[r2SCAN+U] Cu6LuO8I [Fm-3m]: bulk modulus B = 155 GPa
[PET-OMat-S (machine-learned potential)] SnCdNa2Cl6 [R3]: bulk modulus B = 26 GPa
[Stillinger-Weber (force field)] Zn6CdS7 [R3m]: bulk modulus B = 77 GPa
[r2SCAN+U+rVV10] NiMg3O4 [R-3m]: bulk modulus B = 181 GPa
[r2SCAN+U] orthorhombic TiSmO3: bulk modulus B = 188 GPa
[PET-OMat-S (machine-learned potential)] RhSrSi [P4/nmm]: bulk modulus B = 54 GPa
[r²SCAN] Sc4C2TeS [P-6m2]: bulk modulus B = 119 GPa
[r²SCAN] Al5Rh4Ni [P4/mmm]: bulk modulus B = 207 GPa
[r²SCAN] Mo2Zn3O9 [P2_1/m]: bulk modulus B = 51 GPa
[r2SCAN+rVV10] V7SbO20 [P1]: bulk modulus B = 135 GPa
[MACE-MPA-0 (machine-learned potential)] LaCuNiGe2 [I-4m2]: bulk modulus B = 94 GPa
[r²SCAN] AlBa3O4 [I4/mcm]: bulk modulus B = 76 GPa
[MACE-MPA-0 (machine-learned potential)] TiZr3Se8 [Cm]: bulk modulus B = 48 GPa
[PBEsol] SiSe2 [I-42d]: bulk modulus B = 23 GPa
[r²SCAN] Co5Fe3 [Im-3m]: bulk modulus B = 202 GPa
[r²SCAN] WVP2 [P-3m1]: bulk modulus B = 215 GPa
[r²SCAN] Ga2Ta2N [P6_3/mmc]: bulk modulus B = 186 GPa
[r²SCAN] Mg2Ge3O8 [P4_332]: bulk modulus B = 149 GPa
[r²SCAN] Y2CTe [P6_3/mmc]: bulk modulus B = 92 GPa
[PET-MAD-S 1.6 (machine-learned potential)] Ti3CuN2 [P63/mmc]: bulk modulus B = 186 GPa
[r²SCAN] Zr2LaSi [P4_2/n]: bulk modulus B = 79 GPa
[r²SCAN] WTmO4Cl [P-1]: bulk modulus B = 74 GPa
[PBEsol] PtU2C2 [I4/mmm]: bulk modulus B = 187 GPa
[r2SCAN+rVV10] GeBr2F10 [P2_1/c]: bulk modulus B = 21 GPa
[PBEsol] Li2AgPSe3S [Cm]: bulk modulus B = 35 GPa
[r²SCAN] Li2Cs2GeO4 [P-1]: bulk modulus B = 40 GPa
[r2SCAN+U] CrNiAg2F7 weberite: bulk modulus B = 88 GPa
[r²SCAN] MoSc5N6 [C2/m]: bulk modulus B = 222 GPa
[PBEsol] NbO-type WN: bulk modulus B = 375 GPa; vs observed: WN (P-6m2): bulk modulus = 383 GPa
[PBEsol] HgZnGe2P3As [P1]: bulk modulus B = 76 GPa
[rVV10] La3Te4 [R-3m], in the La3Se4 lattice: bulk modulus B = 78 GPa; vs observed: unstrained La3Te4 (I-43d): bulk modulus = 50 GPa (experimental value quoted in Table 1)
[r²SCAN] In5Ir2Ba [Immm]: bulk modulus B = 62 GPa